Computed values

compound, symmetry, method, lattice constant a [Å], lattice constant c [Å], expt.
PbTaSe2, P-6m2, DFT-r2SCAN, 3.468, 9.415, "a = 3.45, c = 9.35 Å (alpha phase, hexagonal, X-ray diffraction)"